{"compound": "IrAsTe", "space_group": "Pmn21", "method": "PET-OMAD-S (machine-learned potential)", "lowest zone-center optical phonon frequency (negative if imaginary) [cm⁻¹]": 92.40, "mean linear expansion coefficient α at 300 K [ppm/K]": 6.445, "Grüneisen coefficient at a temperature of 300 K": 1.381, "isobaric heat capacity Cp at T = 300 K [J/(mol K)]": 71.04, "entropy at 298.15 K [J/(mol K)]": 97.74}
{"compound": "HfZrCN", "space_group": "P4/mmm, tetragonal", "method": "r2SCAN", "lowest zone-center optical phonon frequency (negative if imaginary) [cm⁻¹]": 184.9, "mean linear expansion coefficient α at 300 K [ppm/K]": 6.034, "CTE perpendicular to c at 300 K [ppm/K]": 6.243, "linear expansion coefficient α∥c at 300 K [ppm/K]": 5.617, "Grüneisen coefficient at a temperature of 300 K": 1.796, "isobaric heat capacity Cp at T = 300 K [J/(mol K)]": 78.20}
{"compound": "PtS2", "space_group": "Fd-3m", "measured": "PtS2 (Cd(OH)2 type, P-3m1): linear thermal expansion coefficient = 2.3 10⁻⁶/K (powder, along a, 293 to 835 K, high-temperature X-ray diffraction); PtS2 (P-3m1): heat capacity = 65.9 J/(mol K) (298.15 K), standard entropy = 74.7 J/(mol K) (298.15 K, evaluated compilation)", "method": "r2SCAN", "lowest zone-center optical phonon frequency (negative if imaginary) [cm⁻¹]": 94.09, "mean linear expansion coefficient α at 300 K [ppm/K]": 4.247, "Grüneisen coefficient at a temperature of 300 K": 0.439, "isobaric heat capacity Cp at T = 300 K [J/(mol K)]": 65.64, "entropy at 298.15 K [J/(mol K)]": 75.30}
{"compound": "α-CdSO4", "measured": "heat capacity = 99.6 J/(mol K) (orthorhombic), standard entropy = 123 J/(mol K) (orthorhombic, 298 K)", "method": "r2SCAN", "lowest zone-center optical phonon frequency (negative if imaginary) [cm⁻¹]": 64.14, "mean linear expansion coefficient α at 300 K [ppm/K]": 9.468, "Grüneisen coefficient at a temperature of 300 K": 0.821, "isobaric heat capacity Cp at T = 300 K [J/(mol K)]": 101.04, "entropy at 298.15 K [J/(mol K)]": 123.00}
{"compound": "BaSe", "space_group": "P63/mmc, hexagonal", "method": "r2SCAN", "lowest zone-center optical phonon frequency (negative if imaginary) [cm⁻¹]": 74.17, "mean linear expansion coefficient α at 300 K [ppm/K]": 14.67, "CTE perpendicular to c at 300 K [ppm/K]": 14.81, "linear expansion coefficient α∥c at 300 K [ppm/K]": 14.40, "Grüneisen coefficient at a temperature of 300 K": 1.456, "isobaric heat capacity Cp at T = 300 K [J/(mol K)]": 49.86}
{"compound": "Ga2Al2N3Sb", "space_group": "Cmm2, orthorhombic", "method": "PET-OMAD-S (machine-learned potential)", "lowest zone-center optical phonon frequency (negative if imaginary) [cm⁻¹]": 111.2, "mean linear expansion coefficient α at 300 K [ppm/K]": 5.705, "Grüneisen coefficient at a temperature of 300 K": 0.902, "isobaric heat capacity Cp at T = 300 K [J/(mol K)]": 162.48, "entropy at 298.15 K [J/(mol K)]": 173.84}
{"compound": "Ca2PI", "space_group": "R-3m, rhombohedral", "method": "PET-OMAD-S (machine-learned potential)", "lowest zone-center optical phonon frequency (negative if imaginary) [cm⁻¹]": 68.01, "mean linear expansion coefficient α at 300 K [ppm/K]": 23.26, "CTE perpendicular to c at 300 K [ppm/K]": 10.19, "linear expansion coefficient α∥c at 300 K [ppm/K]": 49.42, "Grüneisen coefficient at a temperature of 300 K": 1.695, "isobaric heat capacity Cp at T = 300 K [J/(mol K)]": 97.84}
{"compound": "AgCuAl6", "space_group": "Fm-3m, cubic", "method": "r2SCAN", "lowest zone-center optical phonon frequency (negative if imaginary) [cm⁻¹]": 79.82, "mean linear expansion coefficient α at 300 K [ppm/K]": 20.92, "Grüneisen coefficient at a temperature of 300 K": 2.522, "isobaric heat capacity Cp at T = 300 K [J/(mol K)]": 195.04, "entropy at 298.15 K [J/(mol K)]": 258.48}